| formula | symmetry | case | measured | method | remark | result |
|---|---|---|---|---|---|---|
| Hg4SiS6 | Cc | - | volume 22.96 Å³/atom (diffraction) | r2SCAN meta-GGA | - | atomic volume 23.9 A^3/atom |
| Ce3Ba4O10 | I4/mmm | - | - | r2SCAN meta-GGA | - | energy above hull (E_hull) 36 meV/atom; E_coh 6.17 eV atom⁻¹; crystallographic density D_x 6.09 g/cm³ |
| LuTa gate electrode on a-HfO2 | - | - | - | r2SCAN with HSE06 band edges | a learned potential made the glass; doubtful | Schottky barrier height for holes 4.51 eV |
| gallium sesquiselenide | P6_122 | - | - | r2SCAN+rVV10 | - | n-type DOS effective mass 0.18 mₑ; conduction-band effective DOS at room temperature 1.9e+18 per cm³; energy difference between the first and second conduction bands 0.10 eV; hole effective mass 0.96 mₑ; density-of-states mass m_d* for holes 1.0 mₑ; N_v at room temperature 2.5e+19 per cm³ |
| ZrAgIn2 | P4/mmm | - | - | rev-vdW-DF2 | without LO-TO splitting | highest optical phonon frequency at Γ 191 cm⁻¹ |
| Ir4FeMn3 | Pmmm | - | - | r2SCAN meta-GGA | - | spontaneous magnetization 0.047 T; spin polarization at E_F 23 % |
| KCrGeS3 | P21/m | - | - | r2SCAN meta-GGA | - | n-type DOS effective mass 1.1 mₑ; conduction-band effective DOS at room temperature 3.1e+19 per cm³; CB1–CB2 separation within the CBM spin channel 0.01 eV; energy distance to the bottom of the conduction band of opposite spin 0.43 eV; hole effective mass 1.0 mₑ; density-of-states mass m_d* for holes 1.5 mₑ |
| SnNiSc | P-62m | - | - | r2SCAN meta-GGA | - | average interband contribution to Im(ε) in the 800–2500 nm range 22 |
| YPdPt4 | F-43m | - | - | r2SCAN meta-GGA | - | formation energy -0.76 eV atom⁻¹ |
| rhombohedral Y2C (0001) contact on cubic Li2O (111) | - | - | - | r2SCAN+rVV10 with HSE06 band edges | this method failed a lab check: a barrier's change between two metals on one substrate | Schottky barrier height for electrons 4.52 eV; Schottky barrier height for holes 2.15 eV |
| anatase titanium(IV) oxide | - | Se_{O} | - | HSE06 hybrid DFT | further charges may be stable | (+2/0) thermodynamic transition level above the valence band edge 2.63 eV; (+2/0) thermodynamic transition level below the conduction band edge 1.04 eV |
| V2O9Se2 | P2_1/c | - | - | r2SCAN meta-GGA | - | elastic shear modulus 27.8 GPa; modulus of elasticity in tension 69.2 GPa; transverse contraction ratio 0.24; crystallographic density D_x 3.85 g/cm³; incompressibility K 37.8 GPa; universal anisotropy 1.2 |
| CuNiTi | I4mm | - | - | r2SCAN meta-GGA | - | ε″ (interband, 0.5 eV) 2.8; ε″ (interband, 0.75 eV) 23; ε″ (interband, 1 eV) 18; ε″ (interband, 1.25 eV) 13; ε″ (interband, 1.5 eV) 21; ε″ (interband, 2 eV) 20 |
| Cu2MgSiSe4 | Pmn21 | Se vacancy, site 2a at 0 0.35 0.89 | - | DD-RSH-CAM | further charges may be stable | zero-phonon line for electron capture in charge state +1 2.15 eV; reorganisation energy λ for electron capture by a centre of charge +1 1.06 eV; PL band maximum ħω_max for radiative capture of a CBM electron in charge state +1 1.09 eV; emission FWHM at room temperature for electron capture in charge state +1 0.58 eV |
| (Si0.75Ge0.25)2ON2 | Cmc2_1 | randomly substituted solid solution | - | r2SCAN meta-GGA | - | formation energy -1.53 eV atom⁻¹ |
| PtZrGe | F-43m | - | - | DFT-LDA | - | harmonic mean of the directional hole effective masses 0.382 mₑ |
| WTi7N8 | Fm-3m | - | - | r2SCAN meta-GGA | - | computed E_g 0.00 eV |
| α-plumbic oxide | - | - | bulk modulus 141 GPa (II) | r2SCAN meta-GGA | - | K_0 125 GPa |
| MnAgSe2 | R3m | - | - | r2SCAN meta-GGA | without LO-TO splitting | highest optical phonon frequency at Γ 234 cm⁻¹ |
| ZnPtRh2Sc4 | R-3m | - | - | r2SCAN meta-GGA | - | atomic volume 17.3 A^3/atom |
| C14H12N2O2 | Pc | - | - | r2SCAN+rVV10 | - | b-axis hole effective mass 2.8 mₑ; effective hole mass along the ab-plane normal 22 mₑ |
| SrCaW2O8 | I-4m2 | - | - | r2SCAN meta-GGA | - | main component V_zz of the EFG tensor at Sr 6.40 ×10²¹ V/m²; electric field gradient asymmetry η at the strontium nucleus 0.00; absolute value of eQV_zz/h at the strontium nucleus 47.2 MHz; position of the highest-frequency peak in the strontium NQR spectrum 7.87 MHz; main component V_zz of the EFG tensor at Ca 2.00 ×10²¹ V/m²; electric field gradient asymmetry η at the calcium nucleus 0.00 |
| inverse spinel cobalt gallate | Imma | - | - | vdW-DF-cx | - | unit cell dimension a 5.702 angstrom; lattice parameter b 5.963 angstrom; lattice parameter c 8.435 angstrom |
| (011) PdZnLa2O6 surface | P2_1/c | - | - | r2SCAN meta-GGA | - | surface formation energy 1.37 J m-2 |